[r2SCAN meta-GGA] orthorhombic NiSi (Cmcm): average volume per atom = 11.4 Å³ per atom [experiment: NiSi (Pnma): volume = 12.15 Å³/atom (diffraction)]
[r2SCAN meta-GGA] tetragonal Nb2Ru3Al (P4/mmm): average volume per atom = 15.0 Å³ per atom
[r2SCAN meta-GGA] monoclinic BaSr2TeSe2 (Cc): average volume per atom = 35.2 Å³ per atom
[r2SCAN meta-GGA] vysotskite (PdS) (P42/m): average volume per atom = 17.4 Å³ per atom [experiment: volume = 17.07 Å³/atom (diffraction)]
[r2SCAN+U] high-temperature clinopyroxene LiCrSi2O6: average volume per atom = 10.2 Å³ per atom [experiment: volume = 10.15 Å³/atom (335 K, diffraction)]
[r2SCAN meta-GGA] monoclinic SrPt4P6 (C2/c): average volume per atom = 17.4 Å³ per atom
[r2SCAN meta-GGA] monoclinic Sr3Al2As4 (C2/c): average volume per atom = 27.0 Å³ per atom
[r2SCAN+rVV10] orthorhombic Sr6RhIr (Amm2): average volume per atom = 36.2 Å³ per atom
[r2SCAN meta-GGA] cubic VWCu2 (F-43m): average volume per atom = 13.4 Å³ per atom
[r2SCAN+rVV10] rhombohedral BiCu2InTe4 (R-3m): average volume per atom = 29.6 Å³ per atom
[r2SCAN meta-GGA] monoclinic Ba3AlSn3 (C2/m): average volume per atom = 36.0 Å³ per atom
[r2SCAN meta-GGA] tetragonal U2RhIn8 (P4/mmm): average volume per atom = 23.8 Å³ per atom
[r2SCAN+rVV10] tetragonal Fr2SbI5 (I4mm): average volume per atom = 50.0 Å³ per atom
[DFT (PBEsol)] trigonal Ta2Cr3C2N3 (P3m1): average volume per atom = 9.2 Å³ per atom
[r2SCAN+U] monoclinic BaFe2TiO6 (C2/m): average volume per atom = 13.1 Å³ per atom
[r2SCAN+rVV10] triclinic C19H11NO2RuS (P-1): average volume per atom = 10.8 Å³ per atom
[r2SCAN+rVV10] Rb4Pr3NpS8 (R-3m): average volume per atom = 29.3 Å³ per atom
[r2SCAN+rVV10] Rb2KPaSe4 (P2/m): average volume per atom = 33.4 Å³ per atom
[DFT (PBEsol)] hexagonal Rb3P (P6/mmm): average volume per atom = 52.9 Å³ per atom
[r2SCAN meta-GGA] rhombohedral Y8NTe4S3 (R-3m): average volume per atom = 24.1 Å³ per atom
[r2SCAN meta-GGA] tetragonal Y2IrO6 (P42/mnm): average volume per atom = 13.5 Å³ per atom
[r2SCAN+rVV10] rhombohedral RhIrSe3 (R32): average volume per atom = 18.9 Å³ per atom
[r2SCAN meta-GGA] cubic CuSbSe (P213): average volume per atom = 20.9 Å³ per atom
[PET-OMat-S (machine-learned potential)] tetragonal Nb5In (P4/mmm), +1.2% biaxial strain in the (001) plane: average volume per atom = 19.2 Å³ per atom